Computed values

Compound & Symmetry & System & Functional & Remark & Result & observed \\
\hline
CuFeF6 & Fm-3m & - & r2SCAN+U & - & pressure derivative of the band gap 16.5 meV/GPa; calculated band-gap deformation potential dE_g/d ln V -1.90 eV; logarithmic derivative of the magnetic moment with respect to volume 0.11; bulk modulus −V(∂P/∂V) 115 GPa & - \\
LaRh2Sb & Pnma & - & DFT (r2SCAN) & - & calculated band gap with SOC 0.00 eV & - \\
rhombohedral Ca$_3$PbI$_8$ (calcium lead iodide) & R$\bar{3}$m & - & r2SCAN+rVV10 & - & ratio of bulk to shear moduli (K/G) 1.91; longitudinal sound velocity 2.30 km s⁻¹; shear-wave speed c$_s$ 1.28 km s⁻¹; v$_m$ 1.42 km s⁻¹; Debye temperature θ$_D$ 123 K; κ$_{min}$ 0.23 W m⁻¹ K⁻¹ & - \\
beta-Ga$_2$O$_3$ & - & H–Cl defect pair (H$_{\mathrm{i}}$–Cl$_{\mathrm{O}}$) & PBE0 & - & complex binding energy (Cl$_{\mathrm{O}}$[1+] + H$_{\mathrm{i}}$[1+] → (Cl$_{\mathrm{O}}$–H$_{\mathrm{i}}$)[2+], energy released on pairing) -0.35 eV & - \\
monoclinic Ba$_2$MgB$_2$S$_6$ & C2/m & - & DFT (r2SCAN) & - & mean atomic volume 23 Å^3/atom & - \\
AuSn2 & Pnnm & - & DFT (r2SCAN) & - & ħω_p (intraband, unscreened) 5.82 eV; smallest principal value of unscreened ħω_p 4.30 eV; lowest plasmon energy ħω_pl 12.67 eV; quasi-static Q$_{LSPR}$ (−ε$_1$/ε$_2$) at 633 nm 0.34; absorptance averaged over the solar spectrum in the opaque limit 32 %; daylight transmittance of a 10 nm film 11 % & - \\
rhombohedral Hf-Co-Pd compound Hf$_3$Co$_8$Pd & R3m & - & DFT (r2SCAN) & - & shear modulus 59.2 GPa; elastic modulus 160 GPa; Poisson's ratio (μ) 0.35; density 11.6 g/cm^3; bulk modulus −V(∂P/∂V) 181 GPa; universal elastic anisotropy (A$_U$) 0.40 & - \\
rhombohedral La$_2$PbTiO$_6$ (lanthanum lead titanium oxide) & R3 & - & TASK & - & median of the energy distribution of optical transitions 7.939 eV & - \\
orthorhombic Hf-Ti-In compound HfTi$_2$In & Pmmm & - & PET-MAD-S 1.6 (machine-learned potential) & - & lowest Γ-point phonon frequency excluding acoustic modes (imaginary reported as negative) 99.83 cm-1 & - \\
Fe3Si on AlAs(001) & - & - & r2SCAN with HSE06 band edges & this method failed a lab check: a barrier's change between two contacts on one III–V crystal; this method failed a lab check: a barrier's change between two nitrides or other such compounds on Si or Ge & n-type Schottky barrier 0.89 eV; p-type Schottky barrier 1.10 eV & - \\
triclinic C$_3$H$_9$Li$_2$NO$_7$S & P$\bar{1}$ & - & r2SCAN+rVV10 & - & electron effective mass at 2° from the a axis 5.3 m₀; electron effective mass at 7° from [011] 39 m₀ & - \\
tetragonal Sc$_2$Cu$_4$As$_5$ (scandium copper arsenide) & I4/mmm & - & DFT (r2SCAN) & metallic, and in good metals electrons carry most of the heat & ratio of bulk to shear moduli (K/G) 2.31; longitudinal sound velocity 4.97 km s⁻¹; shear-wave speed c$_s$ 2.60 km s⁻¹; v$_m$ 2.91 km s⁻¹; Debye temperature θ$_D$ 341 K; κ$_{min}$ 0.88 W m⁻¹ K⁻¹ & - \\
orthorhombic Y$_3$O$_4$Br & Cmcm & F-on-O substitution, Wyckoff position 4c at (0, 0.57, 0.25) & r2SCAN with HSE06 band edges & further charges may be stable & number of unpaired spins in charge state +1 0.00; number of unpaired spins in charge state 0 1 & - \\
monoclinic LiP$_4$N$_7$ & C2/c & - & DFT (r2SCAN) & - & effective mass of electrons at an angle of 5° to the normal of the (100) plane 0.51 m₀; effective mass of electrons along the crystallographic b axis 0.77 m₀; m$_e$* (5° from [001]) 1.4 m₀ & - \\
MgCdCl4 & C2/m & - & r2SCAN+rVV10 & - & formation energy relative to the convex hull 10 meV per atom; cohesion energy 3.22 eV/atom; density 3.29 g/cm^3 & - \\
rhombohedral La$_2$AsTe & R$\bar{3}$m & biaxially strained by -1% in the (11$\bar{2}$0) plane & hybrid DFT (HSE06) & without LO-TO splitting & highest Γ-point phonon frequency 182 cm-1 & - \\
tetragonal Sr-Ca-Pd-Zn compound Sr$_2$CaPd$_4$Zn$_3$ & P$\bar{4}$m2 & - & DFT (r2SCAN) & - & imaginary part of the dielectric constant due to interband transitions at 0.5 eV 65; imaginary part of the dielectric constant due to interband transitions at 0.75 eV 62; imaginary part of the dielectric constant due to interband transitions at 1 eV 29; imaginary part of the dielectric constant due to interband transitions at 1.25 eV 19; imaginary part of the dielectric constant due to interband transitions at 1.5 eV 20; imaginary part of the dielectric constant due to interband transitions at 2 eV 11 & - \\
triclinic C$_4$H$_6$N$_4$O$_3$S$_2$ & P$\bar{1}$ & under 3 GPa pressure & HSE06+D3 & - & electron band mass 2.28 m₀ & - \\
monoclinic ordered CuAlTe$_{1.5}$Se$_{0.5}$ & C2 & Er-on-Cu substitution & r2SCAN+rVV10 with HSE06 band edges & further charges may be stable & emission linewidth at 300 K for electron capture by the +2 charge state 0.35 eV & - \\
euclase (BeAlSiO$_4$(OH)) & - & - & vdW-DF3-opt2 & - & calculated E$_g$^dir 5.59 eV & - \\
delta-AuSn & - & biaxially strained by +1% in the (0001) plane & PBEsol+D3(BJ) & - & mean atomic volume 22 Å^3/atom & unstrained AuSn (P63/mmc): volume 22.35 Å³/atom (diffraction) \\
orthorhombic Y-Pd-Pt compound Y$_2$PdPt & Pmc2$_1$ & - & DFT (r2SCAN) & - & density of states at the Fermi level 0.62 per eV per atom & - \\
hexagonal GaN (gallium nitride) & P6$_3$mc & interstitial Co (Co$_{\mathrm{i}}$) diffusion, wurtzite, singly positive, unpaired electrons: 2 & hybrid DFT (HSE06) & - & migration barrier in the (0 0 1) plane 1.22 eV & - \\
rhombohedral Sc$_2$Te$_3$ (scandium telluride) & R$\bar{3}$c & - & r2SCAN+rVV10 shifted to the HSE06 gap & - & refractive index n (λ → ∞) 3.32; ε$_{inf}$ 11.1; real part of the complex refractive index at 589 nm 4.03; zero-frequency electronic birefringence Δn(0) 0.124; birefringence at 589 nm 0.416; photon energy at which the direct absorption coefficient reaches 1 μm⁻¹ 1.19 eV & - \\
monoclinic Fe-Pt-Ni compound FePtNi$_{10}$ & C2/m & uniaxially strained by -1.6% along [010] & DFT (r2SCAN) & - & lowest Γ-point phonon frequency excluding acoustic modes (imaginary reported as negative) 108.7 cm-1 & - \\
orthorhombic Hf-Al-Sn compound Hf$_2$AlSn$_3$ & Amm2 & - & DFT (r2SCAN) & - & density of states at the Fermi energy including spin-orbit interaction 0.25 per eV per atom & - \\
SiSe$_2$(110) (Ibam)/Sr$_2$Ta$_2$O$_7$(010) (Cmcm) heterojunction, coincidence cell 2 & - & - & r2SCAN+rVV10 with HSE06 band edges & - & ΔE$_v$ (SiSe$_2$ relative to Sr$_2$Ta$_2$O$_7$) 0.889 eV; ΔE$_c$ (SiSe$_2$ relative to Sr$_2$Ta$_2$O$_7$) -0.811 eV & - \\
monoclinic PdS$_2$O$_7$ & P2$_1$/c & - & r2SCAN shifted to the HSE06 gap & - & refractive index n (λ → ∞) 1.74; ε$_{inf}$ 3.03; real part of the complex refractive index at 589 nm 1.78; zero-frequency electronic birefringence Δn(0) 0.029; birefringence at 589 nm 0.040; constringence 23 & - \\
Ni2As & P4/nmm & - & DFT (r2SCAN) & elastically unstable & second-order elastic constant C$_{11}$ 208 GPa; second-order elastic constant C$_{12}$ 143 GPa; second-order elastic constant C$_{13}$ 140 GPa; second-order elastic constant C$_{33}$ 291 GPa; second-order elastic constant C$_{44}$ -57.5 GPa; second-order elastic constant C$_{66}$ 39.3 GPa & - \\
tetragonal Cr-Fe-Pd compound CrFe$_2$Pd$_9$ & P4/mmm & - & DFT (r2SCAN) & - & ħω_p 4.22 eV; Fermi velocity v$_F$ (rms) 3.55 ×10⁵ m/s; interconnect figure of merit ρλ 13.3 ×10⁻¹⁶ Ω m²; ω$_p$,min 3.93 eV; maximum plasma frequency 4.36 eV; best-axis ρλ 11.9 ×10⁻¹⁶ Ω m² & - \\
tetragonal Rh-In-Sn compound Rh$_2$InSn & P4/mmm & - & DFT (r2SCAN) & - & NN Rh–In separation 2.80 Å; NN Rh–Sn separation 2.80 Å & - \\
monoclinic Ca-Pt-Sn compound Ca$_5$Pt$_2$Sn$_5$ & C2/m & 119Sn nuclear gamma resonance (NGR) spectrum & DFT (r2SCAN) & - & mean IS (vs. CaSnO$_3$ or SnO$_2$) 2.04 mm/s & - \\